| Crystal | Space group | Case | Method | Remark | low-frequency dielectric constant | measured |
|---|---|---|---|---|---|---|
| SrNiF4 | P2_1/c | - | r2SCAN+U and HSE06 | - | 8.2 | - |
| ordered Mg0.25Zn0.75S0.25Te0.75 | Pmm2 | - | DFT-PBEsol | doubtful | 10.7 | - |
| Fe5O7 | Cm | - | PBEsol+U | - | 48.0 | - |
| Y6WO12 | R-3 | (11-20) biaxial strain, ε∥ = +3%, ε⊥ = 0 | DFT-r2SCAN | - | 32.3 | - |
| Pb2(C2O4)Cl2 | C2/m | - | DFT-r2SCAN | - | 31.6 | - |
| LiDyS2 | R-3m | - | DFT-r2SCAN | - | 18.8 | - |
| K4SeTe | P4/mmm | - | DFT-PBEsol | - | 6.2 | - |
| chalcopyrite cadmium germanium phosphide | - | - | DFT-r2SCAN | - | 13.1 | static permittivity = 12.02 (chalcopyrite) |
| ErFeO3 orthoferrite | - | - | r2SCAN+U and HSE06 | - | 23.6 | - |
| NaAgF2 | P2_1/m | ε_[100] = -1%, uniaxial | DFT-r2SCAN | - | 9.1 | - |
| cubic barium stannate | - | - | r2SCAN+D4 | - | 18.0 | static permittivity = 18 (perovskite, 298 K) |
| aragonite calcium carbonate | Pnma | - | r2SCAN+rVV10 | - | 8.6 | static permittivity = 8.18 (powder, coaxial line at 900 MHz) |